crystal	space group	functional	result	lab value
B2 AlNi	-	PBEsol	mean linear thermal expansion coefficient at 300 K 11.75 10⁻⁶/K; mean Grüneisen parameter at 300 K 1.920; heat capacity at constant pressure at 300 K 45.90 J/(mol K); entropy at 298.15 K 51.36 J/(mol K)	linear thermal expansion coefficient 15.3 10⁻⁶/K (mean up to 1000 C), heat capacity 45.9 J/(mol K) (300 K), standard entropy 54.1 J/(mol K) (cubic, 298 K)
YGaN2	P3m1	PET-OMAD-S (machine-learned potential)	lowest optical phonon at the zone centre (negative if imaginary) 117.7 cm⁻¹; mean linear thermal expansion coefficient at 300 K 4.220 10⁻⁶/K; thermal expansion coefficient across the c axis at 300 K -0.166 10⁻⁶/K; thermal expansion coefficient along the c axis at 300 K 12.99 10⁻⁶/K; mean Grüneisen parameter at 300 K 0.738; heat capacity at constant pressure at 300 K 78.76 J/(mol K)	-